Simulation summary

C12H16O2 (P21/c) by r²SCAN+rVV10 => mean Bader effective charge QB of C 0.16 e, mean Bader effective charge QB of H 0.03 e, mean Bader effective charge QB of O -1.22 e
orthorhombic HgGeS (Pmmn), (013) surface, terminated by S over Hg by r²SCAN+rVV10 => specific surface energy 0.30 J/m²
orthorhombic La₃Ni₂Pd₂Si₄ (Immm) by DFT (r2SCAN) => bulk elastic modulus 109 GPa
Sc3AlO (Cmcm) by DFT (r2SCAN) => absorption cross section per particle volume (C_abs/V) for a small sphere immersed in water, 400 to 700 nm 22 μm²/μm³, absorption cross section per particle volume (C_abs/V) for a small sphere immersed in water, 700 to 1350 nm 7.9 μm²/μm³
monoclinic Mn₂Cl₂BrI (Cm) by rVV10 => maximum local spin moment 4.473 Bohr magnetons
rhombohedral Ni₂S₃ (R3̄) by r²SCAN+rVV10 => formation energy -0.46 eV atom⁻¹
rhombohedral Y₂Ir₃Ge (R3̄m), recoil-free γ-ray resonance absorption by iridium-193 by DFT (r2SCAN) => isomer shift at Ir nuclei with respect to a metallic Ir absorber 0.36 mm/s
WFeRuZn (F-43m) by DFT (r2SCAN) => unscreened plasma energy of the conduction electrons 2.28 eV, lowest-energy plasmon 16.45 eV, solar absorptance at zero transmittance 41 %, light transmittance τv of a 10 nm layer 16 %, average imaginary part of the interband relative permittivity (800–2500 nm) 45
hexagonal TmMgGa (P6̄2m) by DFT (r2SCAN) (remark: 4f levels left out) => calculated band gap Eg 0.00 eV
monoclinic Tl₂Te₃ (Cc) by DFT (PBE) => V/N 37.3 Å³ per atom [lab value: volume 32.91 Å³/atom (diffraction)]
rhombohedral Ag₂CoGe₂Te₅ (R3̄m) by r²SCAN+rVV10 => V/N 24.2 Å³ per atom
ZnGa2ON2 (P3m1), (11-20) surface by DFT (r2SCAN) => VBM depth below vacuum 5.12 eV
RbZnScSe3 (Cmcm) by r²SCAN+rVV10 => Zn quadrupolar coupling constant CQ (absolute value) 8.37 MHz, frequency of the uppermost Zn NQR line 2.45 MHz, main component Vzz of the EFG tensor at Sc 2.04 ×10²¹ V/m², asymmetry parameter η of the Sc EFG tensor 0.02, Sc quadrupolar coupling constant CQ (absolute value) 10.9 MHz, frequency of the uppermost Sc NQR line 2.33 MHz
Sr2MgMoO6 (I4/m), Mo on Mg's site by r²SCAN with HSE06 band edges (remark: further charges may be stable) => emission FWHM at 300 K for hole capture in charge state +3 0.77 eV
Al₂O₃ covered by crystalline Hf₃Mo by r²SCAN with HSE06 band edges (remark: a learned potential made the glass; doubtful) => p-type barrier height 4.825 eV
Sr4Fe4O11 (Cmmm), at 600 K by r²SCAN+U => κ_lat (a axis) 2.0 W m-1 K-1, lattice thermal conductivity along [010] 2.0 W m-1 K-1, lattice thermal conductivity along the c axis 2.1 W m-1 K-1